[r²SCAN+rVV10] Ag₃HfInTe₄ (P4̄3m, cubic): volume = 34 Å³/atom
[GGA-PBEsol] GaLa₂NiO₆ (C2/m, monoclinic), AFM stacking of FM (010) layers: volume = 11 Å³/atom
[r²SCAN+rVV10] Ba₇Bi₂Pt₂ (Imm2, orthorhombic): volume = 40 Å³/atom
[r²SCAN] La₃Pd (Pnma, orthorhombic): volume = 32 Å³/atom
[vdW-DF-cx] ε-tellurium tetraiodide: volume = 41 Å³/atom
[r²SCAN] La₂MgRh₃Sn₄ (P4̄m2, tetragonal): volume = 23 Å³/atom
[r²SCAN+rVV10] SeS₂ (selenium disulfide) (C2, monoclinic): volume = 25 Å³/atom
[r²SCAN] PbSnTe₂ (R3m, rhombohedral), under uniaxial strain of +1.2% in the [11̄00] direction: volume = 36 Å³/atom
[r²SCAN+rVV10] Cs₃LiSe₆Th₂ (C2/m, monoclinic): volume = 34 Å³/atom
[r²SCAN] NOPu₂ (R3̄m, rhombohedral): volume = 15 Å³/atom
[r²SCAN] CrNi2Ir2 (Immm): volume = 12 Å³/atom
[EAM (force field)] Ag₄Au (I4/mmm, tetragonal): volume = 17 Å³/atom
[rVV10] Fe₂MoTe₆ (C2/m, monoclinic): volume = 25 Å³/atom
[r²SCAN+rVV10] SSe₂TeW₂ (Cm, monoclinic): volume = 21 Å³/atom
[r²SCAN] GeIn₂Mg (P4/mmm, tetragonal): volume = 22 Å³/atom
[r²SCAN+rVV10] Sb2Se5 (Ama2): volume = 30 Å³/atom
[r²SCAN+rVV10] InPdSr (Pnma, orthorhombic): volume = 24 Å³/atom
[r²SCAN] RhPdSn (Pnma): volume = 16 Å³/atom
[PET-OMAD-S (machine-learned potential)] CdMgO₂ (R3̄m, rhombohedral), biaxial ε_∥ = +1.6%, (0001) plane: volume = 11 Å³/atom
[r²SCAN] B₂S₆Sr₃ (C2/c, monoclinic): volume = 23 Å³/atom [experiment: volume 23.05 Å³/atom (diffraction)]
[r²SCAN+rVV10] P₇Rb (Pbcm, orthorhombic): volume = 25 Å³/atom
[r²SCAN+U] FeO₆Sr₂V (P4/mmm, tetragonal): volume = 12 Å³/atom
[r²SCAN] Ga₂NiPd₄Zn (P4/mmm, tetragonal): volume = 14 Å³/atom
[LDA] Se (selenium) (C222₁, orthorhombic), under uniaxial strain of -1% in the [010] direction (remark: doubtful: it relaxed to a cell whose proportions differ from the given one's by over 8%): volume = 25 Å³/atom [experiment: unstrained Se (P21/c): volume 29.81 Å³/atom (299 K, diffraction)]
[LDA] Te (tellurium) (Pm3̄m, cubic), pressure: 1.5 GPa: volume = 31 Å³/atom [experiment: Te (P3121) at ambient pressure: volume 34.00 Å³/atom (diffraction)]
[HSE] AgIn₂Ni₂Pd (Cmmm, orthorhombic): volume = 18 Å³/atom
[r²SCAN+rVV10] 4Hb-tantalum disulfide: volume = 19 Å³/atom [experiment: TaS2 (Fmm2): volume 35.06 Å³/atom (diffraction)]
[PET-OMAD-S (machine-learned potential)] Mg₅PbSSe₅ (R3, rhombohedral): volume = 27 Å³/atom
[r²SCAN+rVV10] VWZr (Imma, orthorhombic): volume = 17 Å³/atom
[r²SCAN+U] KMn3O6 (C2/c): volume = 14 Å³/atom
[r²SCAN] ZnB4N4 (P31m): volume = 12 Å³/atom
[SevenNet-0 (machine-learned potential)] CoIn₆Mn₅ (Immm, orthorhombic): volume = 19 Å³/atom